Calculated properties

compound & symmetry & case & theory & remark & ω_max(Γ) [1/cm] & experimental value \\
\hline
TiNi5 & Cmmm & - & MACE-MPA-0 (machine-learned potential) & without LO-TO splitting & 256 & - \\
Pd2AuIn4 & C2/m & - & HSE06 & without LO-TO splitting & 162 & - \\
TaPt3Zn2 & No. 123 & cell parameters taken from VPt3Zn2 & PBEsol & without LO-TO splitting & 240 & - \\
HfZrAu8 & P4/m & - & r2SCAN & without LO-TO splitting & 176 & - \\
B7N4P3 & No. 119 & - & PBEsol & without LO-TO splitting & 1056 & - \\
BiMg2O2(PO4) & No. 63 & - & r2SCAN & without LO-TO splitting & 1140 & - \\
BeHgZn2S4 & No. 121 & - & HSE06 & without LO-TO splitting & 535 & - \\
lithium hexafluoroplatinate(IV) & No. 136 & - & r2SCAN & without LO-TO splitting & 629 & - \\
MgHgS2 & No. 166 & - & r2SCAN & without LO-TO splitting & 389 & - \\
MoIr3 & P63/mmc & - & PBEsol & without LO-TO splitting & 223 & - \\
AgCuHgSnTe4 & No. 82 & - & PBEsol & without LO-TO splitting & 180 & - \\
Sr2CdO3 & No. 71 & - & MACE-MPA-0 (machine-learned potential) & without LO-TO splitting & 379 & - \\
Li4Ca3Si2N6 & C2/m & - & r2SCAN & without LO-TO splitting & 894 & - \\
Pt4AgTiCu4 & No. 47 & (100)-plane biaxial strain: -4.5%, cell clamped out of plane & EAM (force field) & doubtful: it relaxed to a cell whose proportions differ from the given one's by over 8%; without LO-TO splitting & 301 & - \\
Hg5S3SeTe & No. 160 & - & r2SCAN & without LO-TO splitting & 272 & - \\
Mg3HgS2Se2 & No. 160 & - & r2SCAN & without LO-TO splitting & 372 & - \\
TiMnRhGe & F-43m & on the lattice of TiMnRhSn & r2SCAN & doubtful; without LO-TO splitting & 206 & - \\
Cd2ZnO3 & No. 44 & - & r2SCAN & without LO-TO splitting & 516 & - \\
CaMgSbCl & No. 166 & cell parameters taken from CaMgAsCl & PET-OMAD-S+D3(BJ) (machine-learned potential) & doubtful: it relaxed to a cell whose proportions differ from the given one's by over 8%; without LO-TO splitting & 311 & - \\
CeNi2As2 & No. 129 & - & r2SCAN & without LO-TO splitting & 261 & - \\
HfTaS3Se & No. 156 & - & rVV10 & without LO-TO splitting & 336 & - \\
LuTi2InC & No. 123 & cell parameters taken from ScTi2InC & PET-OMat-S (machine-learned potential) & without LO-TO splitting & 680 & - \\
LaCuAl2Ga & I4mm & +3% biaxial strain in the (001) plane & HSE06 & without LO-TO splitting & 276 & - \\
MnAlSn & No. 62 & +0.8% (001) biaxial strain & PBEsol & without LO-TO splitting & 376 & - \\
Ba3Tm2O5Cl2 & No. 139 & - & r2SCAN & without LO-TO splitting & 705 & - \\
zirconium germanate & No. 88 & -0.8% (100) biaxial strain & r2SCAN & without LO-TO splitting & 802 & unstrained ZrGeO4 (I41/a): highest zone-centre phonon = 802 cm⁻¹ (powder, Raman spectroscopy) \\
MgCuF4 & P21/c & on the lattice of MgAgF4 & PBEsol & without LO-TO splitting & 466 & - \\
Cu2FeInS4 & No. 121 & - & r2SCAN & without LO-TO splitting & 348 & - \\
delafossite copper aluminum oxide & No. 166 & uniaxial [0001] strain of +2% & r2SCAN & without LO-TO splitting & 744 & unstrained CuAlO2 (delafossite, R-3m): highest zone-centre phonon = 767 cm⁻¹ (powder, Raman spectroscopy) \\
Y2ZnGeO6 & No. 148 & - & SevenNet-0 (machine-learned potential) & without LO-TO splitting & 645 & - \\
In7GeIrO8 & No. 216 & - & r2SCAN & without LO-TO splitting & 708 & - \\
CaLa2HfO6 & No. 14 & - & r2SCAN & without LO-TO splitting & 671 & - \\